DFT (r2SCAN) run on Ca3C3Te (P-6m2) finished: energy above the hull (EAH) = 116 meV per atom, crystal binding energy relative to isolated atoms = 5.11 eV/atom, density ρ = 3.29 g/cm3, energy of formation including the spin-orbit interaction = -0.631 eV/atom
DFT (r2SCAN) run on EuHfS3 (Pnma), T = 300 K finished: κL = 2.4 W/(m·K), monoisotopic lattice thermal conductivity = 2.4 W/(m·K), polycrystalline lattice thermal conductivity (100 nm grain size) = 1.8 W/(m·K), lattice thermal diffusivity = 1.4 mm²/s, isochoric heat capacity Cv = 1.70 MJ/(m³ K), heat-capacity-weighted mean anharmonic linewidth relative to frequency (%) = 2.4
hybrid DFT (HSE06) run on Sr2PbGe2 (Cmmm) finished: theoretical energy band gap = 0.0 eV
DFT (r2SCAN) run on HfPdAgAl (F-43m), P = 10 GPa finished: lowest Γ-point phonon frequency excluding acoustic modes (imaginary reported as negative) = 118.2 cm-1
HSE06 with spin–orbit coupling run on In0.125Al0.875N/In0.25Al0.75N on GaN(0001) finished: theoretical bandgap of the first layer = 4.338 eV, theoretical bandgap of the second layer = 3.569 eV
DFT (r2SCAN) run on L12 ScPt3 finished: volume-normalised absorption cross-section of a small spherical particle in water over 400–700 nm = 6.8 μm²/μm³, volume-normalised absorption cross-section of a small spherical particle in water over 700–1350 nm = 4.5 μm²/μm³
HISS+SOC run on BaSrS2O8 (R-3) finished: lowest Γ-point phonon frequency excluding acoustic modes (imaginary reported as negative) = 65.19 cm-1
hybrid DFT (HSE06) run on potassium dimolybdate (P-1) finished: theoretical smallest valence-to-conduction band separation at the same k-point = 4.87 eV, theoretical electronic band gap Eg with SOC included = 4.86 eV
r2SCAN+U and HSE06 run on CeSc3(BO3)4 (R32) finished: highest longitudinal-optic (LO) polar mode frequency = 1425 cm-1
DFT (LDA) run on NiAlGe (F-43m), at 4 GPa (remark: without LO-TO splitting) finished: highest optical phonon frequency at Γ = 307 cm-1
DFT (r2SCAN) run on Co68Fe18Sc5B9 glass (remark: a learned potential made the glass) finished: harmonic heat capacity at 500 K = 0.449 J/(g K), harmonic heat capacity at 600 K = 0.454 J/(g K)
hybrid DFT (HSE06) run on diamond cubic Si (Fd-3m), Al on Si's site next to C on Si's site finished: E_bind (> 0 is attractive) for Al_Si^{-} + C_Si^{0} -> (Al_Si–C_Si)^{-} = 0.71 eV
HSEsol run on Bi2Mg16Cd7Te23 (P1) finished: theoretical electronic band gap Eg with SOC included = 0.92 eV
DFT (r2SCAN) run on Pd30Zn4As (Amm2) (remark: the magnetic order is undecided) finished: net spin moment = 0.1 μB per atom
r2SCAN+rVV10 run on CsCdAuSe2 (Cmme) finished: CBM effective mass = 0.37 m_e
hybrid DFT (HSE06) run on ordered ScTe0.5S0.5 (R3m) finished: theoretical energy band gap = 0.0 eV
r2SCAN+rVV10 with HSE06 band edges run on BiSb3Te6 (P21/m), missing Te atom, 2e (0.57, 0.25, 0.89) (remark: further charges may be stable) finished: ε(2+/0) − Ev = 0.31 eV, Ec − ε(2+/0) = 0.30 eV
r2SCAN with HSE06 band edges run on TlCd(NO2)3 (R3), substitutional Tb on the Cd site (remark: further charges may be stable) finished: zero-phonon line energy E_ZPL for capture of a hole by the defect with charge 0 = 2.46 eV, average vibrational quantum for hole capture by a center of charge 0 = 86 meV, emission FWHM at 300 K for hole capture in charge state 0 = 0.84 eV
DFT (PBEsol) run on Pd5Al3 (Pbam), substitutional Cd on the Pd site (next to 6 Al and 7 Pd), on 1 of 20 sublattice sites finished: N(E) within ~0.4 eV of EF = 0.346 states/eV per atom
DFT (r2SCAN) run on LaCu2Ge2 (I4/mmm) finished: ρ × λ (worst axis) = 17.0 ×10⁻¹⁶ Ω m²
DFT (r2SCAN) run on Sn3Zn2Te5 (R-3m) finished: N(E) within ~0.2 eV of EF = 0.142 states/eV per atom
DFT (r2SCAN) run on strontium aluminosilicate (C2/c), T = 300 K finished: κL = 1.6 W/(m·K), monoisotopic lattice thermal conductivity = 1.6 W/(m·K), polycrystalline lattice thermal conductivity (100 nm grain size) = 1.5 W/(m·K), lattice thermal diffusivity = 0.81 mm²/s, isochoric heat capacity Cv = 1.98 MJ/(m³ K), heat-capacity-weighted mean anharmonic linewidth relative to frequency (%) = 3.5
r2SCANh run on Al4SiC4 (P63mc), -1% uniaxial strain along [0001] finished: theoretical Eg^dir = 2.744 eV [measured: unstrained Al4SiC4 (hexagonal wurtzite-type Al4SiC4, P63mc): smallest direct gap = 3.2 eV (phase modulated spectroscopic ellipsometry)]
hybrid DFT (HSE06) run on BiPdTeO6 (P-31c) finished: theoretical energy band gap = 1.7 eV
DFT (r2SCAN) run on CaZr4Ir5 (P4/mmm) finished: real part of the dielectric function at 633 nm = -2.6, ε2 at 633 nm = 12
PET-OMat-S (machine-learned potential) run on ordered TaMo0.5W0.5N (P4mm), superlattice, 1/1 stacking finished: bulk modulus B0 = 309 GPa
r2SCAN with hybrid band edges run on Si covered by amorphous Ti0.6Hf0.4O2 (remark: a learned potential made the glass; this method failed its lab check) finished: CBO (insulator − the semiconductor) = 0.30 eV, VBO (semiconductor − the insulator) = 3.497 eV
DFT (r2SCAN) run on Gd3GaO6 (Cmc21), T = 600 K finished: κL = 2.7 W/(m·K), monoisotopic lattice thermal conductivity = 2.7 W/(m·K), polycrystalline lattice thermal conductivity (100 nm grain size) = 2.1 W/(m·K), lattice thermal diffusivity = 0.94 mm²/s, isochoric heat capacity Cv = 2.82 MJ/(m³ K), heat-capacity-weighted mean anharmonic linewidth relative to frequency (%) = 4.4
r2SCAN+rVV10 shifted to the HSE06 gap run on Rb4InBr5 (I4) finished: refractive index perpendicular to the c axis at 589 nm = 1.80, refractive index along the c axis at 589 nm = 1.84
DFT (r2SCAN) run on Sr2(CN2)F2 (P-3m1), T = 300 K finished: median velocity of the phonons responsible for heat conduction = 2.7 km s⁻¹
r2SCAN+rVV10 with HSE06 band edges run on orthorhombic Sr2Sn(100) on a trigonal SiO2(10-10) substrate finished: VBO (film − the substrate) = 5.53 eV, CBO (film − the substrate) = -1.81 eV
PET-MAD-S 1.6 (machine-learned potential) run on Li5HF4 (C2/m) finished: formation energy from the elements = -2.6 eV/atom